## MgIn2P2 (P63/mmc)
DFT-HSE06 results
calculated band gap Eg: 0.0 eV

## Ba₅Se₄S (No. 71)
r2SCAN+rVV10 results
calculated band gap Eg: 2.3 eV

## Rb3KAg2Sb2 (Pm)
DFT-HSE06 results
calculated band gap Eg: 1.7 eV

## Sn₃Si₄C₅ (No. 156), lattice fixed to that of Ge₃Si₄C₅
DFT-HSE06 results
calculated band gap Eg: 0.0 eV

## Nb₆CuAsP (No. 174), ε_biax = +2.4% in the (0001) plane
r2SCAN+SOC results
calculated band gap Eg: 0.0 eV

## Sr₂ZnTeO₆ (No. 12)
DFT-HSE06 results
calculated band gap Eg: 3.5 eV
lab value: band gap 4.14 eV (powder, 298 K, diffuse reflectance)

## ZrSnSe₄ (No. 31)
DFT-HSE06 results
calculated band gap Eg: 0.1 eV

## Li₂BeSnSe₄ (No. 82)
SCAN0 results
calculated band gap Eg: 3.7 eV